Values from experiment

## Be2SiO4 (R-3, hexagonal axes, 126 atoms per cell, diffraction)
Lab-measured results
volume of the unit cell: 1111 Å³

## YVO3 (orthorhombic distorted perovskite (GdFeO3 type), Pnma, Z = 4, 295 K, Pbnm setting, neutron powder diffraction)
Lab-measured results
volume of the unit cell: 224.1 Å³

## Li2Mn2NiO6 (Cmce, 44 atoms per cell, diffraction)
Lab-measured results
volume of the unit cell: 428.6 Å³

## CsErCdTe3 (Cmcm, Z = 4, 293 K, diffraction)
Lab-measured results
volume of the unit cell: 878.3 Å³

## ZnF2 (P42/mnm, Z = 2, diffraction)
Lab-measured results
volume of the unit cell: 69.37 Å³

## SrTiO3 (cubic perovskite, Pm-3m, Z = 1, bulk)
Lab-measured results
volume of the unit cell: 59.55 Å³

## SnH14C6N8Cl2 (P21/c, 62 atoms per cell, 293 K, diffraction)
Lab-measured results
volume of the unit cell: 698.5 Å³

## UO (rock salt, Fm-3m, 8 atoms per cell, sample also contained U)
Lab-measured results
volume of the unit cell: 118.4 Å³